Calculated properties

formula & symmetry & system & theory & result & measured \\
\hline
BaSb$_{2}$O$_{6}$ & #162 & - & r²SCAN & electron effective mass 0.45 m_e & - \\
Na3Ca3InP4 & P63mc & - & r²SCAN & rms displacement at 298 K (Na, c) 0.190 Å; rms displacement at 298 K (Na, perpendicular to c) 0.154 Å; rms displacement at 298 K (Ca, c) 0.114 Å; rms displacement at 298 K (Ca, perpendicular to c) 0.132 Å; rms displacement at 298 K (In, c) 0.100 Å; rms displacement at 298 K (In, perpendicular to c) 0.098 Å & - \\
SrMg6Al2 & P4/mmm & -0.75% biaxial strain in the (001) plane & GGA-PBEsol & energy relative to the unstrained cell 0.522 meV/atom; mean in-plane stress, positive in tension -0.418 GPa & - \\
UBi$_{3}$Rb$_{3}$Te$_{8}$ & #166 & - & r2SCAN+rVV10 & largest spin moment within a sphere 2.17 μB & - \\
SnAu$_{2}$Y$_{2}$ & #136 & - & HSE06 & computed band gap 0.00 eV & - \\
AuPdIrLa$_{2}$ & #129 & - & r²SCAN & interband ε2 (3 eV) 15; interband ε2 (5 eV) 7.2 & - \\
Bi$_{2}$Tl$_{3}$Cs & #12 & - & r2SCAN+rVV10 & volume 36.1 Å³/atom & - \\
SnLaF$_{7}$ & #14 & mobile electrons & HSE06 with spin–orbit coupling & Seebeck coefficient at 300 K (doping 1e+18 per cm³) -468 μV/K; Seebeck coefficient at 300 K (doping 1e+19 per cm³) -274 μV/K; Seebeck coefficient at 300 K (doping 1e+20 per cm³) -110 μV/K & - \\
BiSnBa$_{2}$As & #11 & - & r2SCAN+rVV10 & vibrational free energy (50 K) 14 meV/atom; vibrational free energy (100 K) 5 meV/atom; vibrational free energy (200 K) -30 meV/atom; vibrational free energy (298 K) -77 meV/atom; vibrational free energy (600 K) -264 meV/atom; vibrational free energy (1000 K) -572 meV/atom & - \\
InScMn$_{2}$O$_{6}$ & #146 & at 600 K & r2SCAN+U & cubic forces at classical thermal displacements percent of harmonic 22; four phonon percent of heat carrying phonons scattering 7; tunnelling percent of conductivity 13 & - \\
YRb$_{3}$Br$_{6}$ & #148 & - & GGA-PBEsol & lowest optical phonon at the zone centre (negative if imaginary) 35.94 cm⁻¹; mean electronic relative permittivity 2.772; long-wavelength refractive index (mean over directions) 1.665; birefringence (extraordinary less ordinary index) 0.019 & - \\
BiSc$_{2}$Te & #166 & neutral Bi vacancy defect, 28-atom cell & HSE06 & density of states within about 0.4 eV of the Fermi level 0.469 states/eV per atom & - \\
delafossite CoPtO$_{2}$ & - & - & r2SCAN+SOC & computed band gap 0.00 eV & band gap = 0 eV (delafossite 3R, metallic, no gap) \\
NiY$_{3}$Si$_{3}$ & #12 & - & r²SCAN & resistivity times mean free path along worst axis 34.4 ×10⁻¹⁶ Ω m²; spin polarisation of current -3 % & - \\
BiY$_{4}$Te$_{2}$S & #74 & - & SevenNet-0 (machine-learned potential) & volume 28.1 Å³/atom & - \\
PuPt & Cmcm & - & r²SCAN & formation energy -1.06 eV/atom & - \\